DFT results

1. CaCu4In8 [I4/mmm]: r2SCAN real part of the dielectric constant at a wavelength of 633 nm -25, ε_2 at 633 nm 29
2. InNSc₂V [P4/mmm, no. 123]: r2SCAN real part of the dielectric constant at a wavelength of 633 nm 13, ε_2 at 633 nm 21
3. AuBaGa₂ [Cmcm, no. 63]: r2SCAN Im ε_inter at ħω = 3 eV 12, Im ε_inter at ħω = 5 eV 4.7
4. Mg₅Sn₆ [Immm, no. 71]: r2SCAN real part of the dielectric constant at a wavelength of 633 nm -23, ε_2 at 633 nm 4.3
5. Ibam Na3AgO2(001) on Pm-3m SrTiO3(100): r2SCAN+rVV10 work per unit area to separate the interface into two free surfaces 1.87 J/m^2, shortest interatomic distance across the interface 2.02 Å, interface dipole potential -4.20 eV
6. H-type lanthanum disilicate: r2SCAN atomic volume 13.2 A^3/atom; vs experimental value: volume 13.17 Å³/atom (diffraction)
7. B₂Ca₂O₇Si [P4̄2₁m, no. 113], Li-for-Ca substitution: DD-RSH-CAM (remark: further charges may be stable) (-1/0) CTL above the VBM 2.85 eV, (-1/0) CTL below the CBM 6.93 eV
8. PdTaTi₂ [P4/mmm, no. 123]: r2SCAN product of resistivity and electron mean free path along the least favourable axis 14.7 ×10⁻¹⁶ Ω m²